DFT results

Within r2SCAN+U+rVV10, VBr3 (space group Ama2) is found to have a V/N of 26.5 Å3/atom.
wurtzite zinc sulfide was studied in Stillinger-Weber (force field), where its V/N equals 19.7 Å3/atom. In the lab, it shows a volume of 19.81 Å³/atom (diffraction).
Within r2SCAN, Be5 Zn1 Zr3 (space group P-6m2) is found to have a V/N of 14.2 Å3/atom.
Within PBE, ordered Zn0.25Cd0.75S (space group P-43m) is found to have a V/N of 24.3 Å3/atom.
Al1 Ru2 Si1 (space group P4/mmm) (periodic 2/2 multilayer) was studied in r2SCAN, where its V/N equals 12.8 Å3/atom.
cubic BaZrO3 (space group Pm-3m) (at 5 GPa) was studied in r2SCAN, where its V/N equals 14.4 Å3/atom. In experiments on BaZrO3 (Pm-3m) at ambient pressure, the volume is 14.73 Å³/atom (diffraction).
Ti3W3Al2 (space group R32) was studied in PET-OMat-S (machine-learned potential), where its V/N equals 15.9 Å3/atom.
cubic strontium fluoride (space group Fm-3m) (biaxially strained by -3.6% in the (001) plane) was studied in PBE, where its V/N equals 16.3 Å3/atom. When unstrained SrF2 (Fm-3m) is measured, the volume is 15.54 Å³/atom (diffraction).